DFT results

Within HSE06, cubic Cs3OI (Pm-3m) is found to have a calculated Eg of 1.47 eV. rhombohedral Bi2Se2S (R3m) was studied in HSE06, where its calculated Eg equals 1.11 eV. Within HSE06, monoclinic C16H13N3O (Pc) is found to have a calculated Eg of 3.41 eV. Measurements on Cd0.25Zn0.75S (alloy, P63mc) find a band gap of 3.2 eV (film, optical absorption). CdZn3S4 (I-42m) was studied in HSE06, where its calculated Eg equals 2.94 eV. rhombohedral Ga2In5P5As2 (R3m) was studied in evGW0@r2SCAN, where its calculated Eg equals 1.02 eV. In experiments on unstrained CuNbO3 (C2/m), the band gap is 2.0 eV (approximate value). Within evGW0@r2SCAN, CuNbO3 (C2/m) (+2% biaxial strain in the (001) plane) is found to have a calculated Eg of 2.50 eV. Within rVV10, monoclinic Bi2GaInS2 (Cm) (+1.12% shear strain between [001] and [010]) (remark: doubtful: the gap is so narrow that the bands may be crossed or inverted) is found to have a calculated Eg of 0.13 eV. monoclinic PbThAs2O8 (C2/m) was studied in HSE06, where its calculated Eg equals 5.52 eV. Within HSE06, LaAuGaAl2 (Imm2) is found to have a calculated Eg of 0.00 eV. monoclinic Zn3HgS4 (Cm) (at 2 GPa) was studied in r2SCANh, where its calculated Eg equals 2.30 eV. Within HSE06, rhombohedral FrSbO3 (R-3) is found to have a calculated Eg of 4.19 eV. Cu3Sc3SiSe8 (P-4) (-1.2% biaxial strain in the (001) plane) was studied in r2SCAN, where its calculated Eg equals 1.37 eV.